DFT results

PHSF2 in P21/c, #14 / HSE06 / calculated direct gap Eg^dir: 5.62 eV / calculated band-gap energy (incl. SOC): 5.61 eV
wurtzite CdTe in P63mc, #186, P = 4 GPa / PBEsol (remark: doubtful: two programs disagree under PBEsol) / mean κ_lat (T = 300 K): 1.559 W/(m K) / κL perpendicular to c at 300 K: 1.457 W/(m K) / c-axis κ_lat at 300 K: 1.763 W/(m K) / mean κ_lat of the monoisotopic crystal at T = 300 K: 1.567 W/(m K) [observed: CdTe (F-43m) at ambient pressure: thermal conductivity 7.5 W/(m K) (300 K); CdTe (sphalerite, F-43m) at ambient pressure: thermal conductivity 5.85 W/(m K) (300 K); CdTe (zincblende, F-43m) at ambient pressure: thermal conductivity 0.06 W/(cm K)]
GaIn3O6 in Ia-3, #206, Va_O / r²SCAN with HSE06 band edges (remark: further charges may be stable) / trap level Et − Ev (2+/+): 2.43 eV / trap depth Ec − Et (2+/+): 0.32 eV / trap level Et − Ev (+/0): 2.55 eV / trap depth Ec − Et (+/0): 0.20 eV
VTl3F6 in R-3m, #166 / r²SCAN+U / net magnetic moment μ: 0.2 μB per atom
CoAuF5 in C2/c / r²SCAN+U / AFM ordering temperature (TN): 22 K / magnetic ordering temperature in the mean-field approximation: 38 K / Weiss constant θ: -25 K / total magnon bandwidth W_mag: 7.3 meV / maximum magnon velocity v_max: 3.2 km s⁻¹ / lowest spin-wave speed c_min: 1.2 km s⁻¹
K2Ni3F8 in P21/c / r²SCAN+U / K0: 51 GPa
Ba4PtP in C2/c / r²SCAN / cell volume per atom: 48 A^3/atom
In4SeS5 in Pmmn, #59, holes / r²SCAN with spin–orbit coupling (remark: The undoped crystal's own electrons and holes change the coefficient by 10 μV/K or more up to 10¹⁹ per cm³ at 900 K, and the second set's often at heavier doping and lower temperature too. Those values hang on the gap, and on giving electrons and holes the same relaxation time. r2SCAN usually makes a gap too narrow. HSE06 gives these bands a gap of 1.27 eV) / maximum power factor per unit relaxation time (PF/τ) at 300 K: 9.3 ×10¹⁰ W/(m K² s) / maximum power factor per unit relaxation time (PF/τ) at 600 K: 22 ×10¹⁰ W/(m K² s) / maximum power factor per unit relaxation time (PF/τ) at 900 K: 29 ×10¹⁰ W/(m K² s)
PtPdMo in Imm2, #44 / r²SCAN / cell volume per atom: 15 A^3/atom
CrPbCs2Cl6 in I4/m, #87 / r²SCAN+U+rVV10 / spacing between the uppermost valence band and the next one of like spin: 1.13 eV
AlRhMg2 in P4mm, #99 / r²SCAN / reflectance trough wavelength: 620 nm / reflectance at the dip: 54 %
Ti2ZrAl4O12 in R-3, #148, uniaxially strained by -3% along [11-20] / PBEsol / E_strain: 8.214 meV per atom / uniaxial stress (tension positive): -8.765 GPa
Sr6Ge5N2 in Pmmn, #59, Va_N^0 / r²SCAN / change in net magnetic moment per vacancy: 0.00 μ_B
melt-quenched amorphous Si0.53Mg0.47OxNy (N/(N+O) = 0.43) / r²SCAN+rVV10 (remark: a learned potential made the glass) / Cahill-Pohl lower limit to the thermal conductivity at 300 K: 1.4 W/(m K) / high-temperature k_min from the Cahill model: 1.8 W/(m K) / speed of sound (longitudinal): 7.86 km s⁻¹ / shear wave velocity: 4.41 km s⁻¹
Np2KRb2O7 in P-1, #2 / r²SCAN+U / net magnetic moment μ: 0.0 μB per atom
CuSrSbTe3 in P21/m, #11 / r²SCAN+rVV10 / elastic modulus c11: 48.0 GPa / elastic modulus c12: 27.6 GPa / elastic modulus c13: 29.1 GPa / elastic modulus c22: 85.4 GPa / elastic modulus c23: 17.7 GPa / elastic modulus c33: 66.0 GPa
monoclinic MoO2(010) deposited on cubic Ge(100) / r²SCAN+rVV10 (remark: this method failed a lab check: work of separation) / separation work: 1.32 J/m2
LaCu4P3 in P4/nmm / r²SCAN / ΔHf: -0.6 eV atom⁻¹
MnRh2SeO8 in P2/m / MACE-MPA-0 (machine-learned potential) (remark: doubtful) / shear modulus (VRH average): 62.90 GPa / E_Hill: 163.6 GPa / Poisson's ratio (Hill): 0.301 / longitudinal sound velocity vl (polycrystalline): 6.132 km s⁻¹ / shear sound speed (polycrystalline): 3.273 km s⁻¹ / Debye temperature derived from elastic moduli: 489.1 K
SnIn2NiO6 in R3, #146 / r²SCAN+U / effective mass of conduction electrons within the a–b plane: 0.23 m₀ / electron effective mass me* along the c direction: 0.24 m₀
Bi3SeCl7 in P3m1, #156 / r²SCAN+rVV10 / basal-plane hole effective mass: 3.8 m₀ / hole eff. mass (c direction): 13 m₀
HfPtSSe3 in Pm / LAK (remark: doubtful) / electron band mass: 0.36 m₀
BiYLa2O4Te2 in Amm2, #38 / MACE-MPA-0 (machine-learned potential) / cell volume per atom: 21 A^3/atom
VO in Pmmn, #59 / Boltzmann equation in r²SCAN+U (remark: without scattering by spins) / κ_lat anisotropy ratio (max/min) at 300 K from BTE calculations using r2SCAN with a Hubbard U correction: 1.32 / minimum over directions of the lattice thermal conductivity κl at 300 K from Boltzmann transport using r2SCAN with a Hubbard U correction: 55.59 W/(m K) / κl,avg at T = 300 K from r²SCAN+U: 64.0 W/(m K)